Calculated properties

HSE06 hybrid DFT gives Sr6Co2RuO12 in C2/m, No. 12 a calculated bandgap Eg for a single spin orientation of 2.53 eV.
r2SCAN meta-GGA predicts that Sc4Mg3In in I4/mmm, No. 139 has a CIE L* of 79, a colour parameter a* of -1, a color parameter b* of 2 and a CIELAB chroma of 2.
r2SCAN+rVV10 gives LiAg5Br8 in I-4, No. 82 an average Bader charge of Li of 0.91 e, an average Bader charge of Ag of 0.59 e and an average Bader charge of Br of -0.48 e.
r2SCAN+rVV10 shifted to the HSE06 gap gives SrCaMgBi2 in Cmc2_1, No. 36 a calculated absorption onset relative to the band gap of 0.48 eV, an energy at which direct absorption first reaches 10 per micrometre of 2.03 eV, a direct absorption coefficient at 589 nm of 13 per μm and a photovoltaic efficiency limit of a 0.5 μm film from direct optical transitions of 14.9 %.
r2SCAN meta-GGA gives LiSiBO4 in I-4, No. 82 a conduction-band effective mass parallel to the ab plane of 0.58 m0 and an electron mass parallel to the c-axis of 0.57 m0.
HSE06 hybrid DFT gives MnS in Amm2, No. 38 a calculated E_gap of 2.49 eV.
r2SCAN+U gives CoNpF6 in R-3m, No. 166 a Co atomic magnetic moment μ(Co) of 2.64 μB and a Np atomic magnetic moment μ(Np) of 2.61 μB.
r2SCAN meta-GGA predicts that AgPd(BF4)F2 in P1 has a RI for light linearly polarised in the direction θ = 56° (from z), φ = 165° (from x) of 1.600, a RI for light linearly polarised in the direction θ = 44° (from z), φ = 29° (from x) of 1.676 and a RI for light linearly polarised in the direction θ = 66° (from z), φ = −88° (from x) of 1.847.
r2SCAN+rVV10 predicts that TlPrP2S7 in P2_1/c, No. 14 has a conduction-band effective mass of 2.40 m0.
r2SCAN+U gives Ru-1212 (Sr2GdCu2RuO8) in P4/mbm, No. 127 a magnitude of e²qQ/h at the Gd site of 224 MHz, a frequency of the uppermost Gd NQR line of 113 MHz, an EFG tensor eigenvalue Vzz for Cu of -10.1 ×10²¹ V/m², a Cu-site field-gradient asymmetry parameter of 0.00, a magnitude of e²qQ/h at the Cu site of 53.6 MHz and a frequency of the uppermost Cu NQR line of 26.8 MHz.
r2SCAN shifted to the HSE06 gap predicts that Li3ReH8 in I-42m, No. 121 has an energy at which direct absorption first reaches 1 per micrometre of 4.70 eV, a calculated absorption onset relative to the band gap of 0.76 eV, an energy at which direct absorption first reaches 10 per micrometre of 6.58 eV, a direct absorption coefficient at 589 nm of 0.00 per μm and a photovoltaic efficiency limit of a 0.5 μm film from direct optical transitions of 0.0 %.
r2SCAN meta-GGA gives CaNbO4 in P-1, No. 2 a 11 component of the elastic stiffness tensor in Voigt notation of 202 GPa, a 12 component of the elastic stiffness tensor in Voigt notation of 60.9 GPa, a 13 component of the elastic stiffness tensor in Voigt notation of 82.6 GPa, a 22 component of the elastic stiffness tensor in Voigt notation of 149 GPa, a 23 component of the elastic stiffness tensor in Voigt notation of 61.9 GPa and a 33 component of the elastic stiffness tensor in Voigt notation of 215 GPa.
r2SCAN meta-GGA gives Ti6RuGa3 in P2_1/m, No. 11 a DOS at EF of 0.58 per eV per atom.
r2SCAN meta-GGA predicts that Cs2TlTiOF5 in I4mm, No. 107 has a n(Cs 5p) per atom summed over filled states of 5.9, an occupied Cs 5p band center relative to the valence band maximum of -6.53 eV, a n(Tl 6s) per atom summed over filled states of 1.8, an occupied Tl 6s band center relative to the valence band maximum of -2.33 eV, a n(Tl 6p) per atom summed over filled states of 0.5 and an occupied Tl 6p band center relative to the valence band maximum of -4.03 eV.
r2SCAN+U shifted to the HSE06 gap predicts that DyFeTeO6 in P-31c, No. 163 has a refractive index in the long-wavelength limit of 1.95, an optical dielectric constant of 3.80, an optical constant n at 589 nm of 1.99, a birefringence in the long-wavelength limit of 0.078, a birefringence Δn at 589 nm of 0.088 and an Abbe no. of 30.
r2SCAN+rVV10 gives RbLiMgSe2 in C2/m, No. 12 an electron effective mass for density of states calculations of 0.28 m0, a CB effective density of states at room temperature of 3.8e+18 cm^-3, an energy distance from the lowest conduction band to the next of 1.27 eV, a hole mass of 1.9 m0, an effective hole mass for density of states calculations of 5.0 m0 and a Nv at room temperature of 2.8e+20 cm^-3.
optB86b-vdW gives Bi in P-3m1 (no spin) an average volume per atom of 37.1 Å³ per atom. In experiments on Bi (R-3m), the volume is 35.39 Å³/atom (diffraction).
r2SCAN with HSE06 band edges gives a Ti self-interstitial in dolomite-type BaTi(BO3)2 in R-3, No. 148 (remark: further charges may be stable; The perfect crystal gains by a distortion that a defect or a carrier set off in another calculation, so it is probably unstable at 0 K, and these numbers are for the undistorted form) a (4+/3+) defect level above the top of the valence band of 2.52 eV, a (4+/3+) defect level below the bottom of the conduction band of 1.72 eV and a (3+/2+) defect level above the top of the valence band of 3.59 eV.
r2SCAN+U gives K4AcNp3O12 in C2/m, No. 12 a magnetization M of 0.00 μB per atom.
r2SCAN meta-GGA gives PtAu(SO4)2 in C2/m, No. 12 a Pt-site μ_spin magnitude (incl. SOC) of 0.51 μB.
r2SCAN with HSE06 band edges predicts that a S monovacancy in ZnGa2S4 in P-42m, No. 111 has a (2+/0) defect level above the top of the valence band of 1.19 eV, a (2+/0) defect level below the bottom of the conduction band of 1.98 eV, a (0/-) defect level above the top of the valence band of 2.69 eV, a (0/-) defect level below the bottom of the conduction band of 0.48 eV, a (-/2-) defect level above the top of the valence band of 2.72 eV and a (-/2-) defect level below the bottom of the conduction band of 0.46 eV.
DFT-LDA gives SrAg5 in P6/mmm, No. 191 a minimum optical phonon frequency ω_min at the Γ point (imaginary modes negative) of 51.41 1/cm.
r2SCAN meta-GGA predicts that K4Cu3O6 in C2/m has a Curie–Weiss temperature of 103 K.
r2SCAN meta-GGA gives Ca2HfPt4Si3 in P-4m2, No. 115 a density of states at the Fermi level with spin-orbit coupling of 0.59 per eV per atom and a spin-orbit-corrected cohesive energy E_coh of 5.49 eV/atom.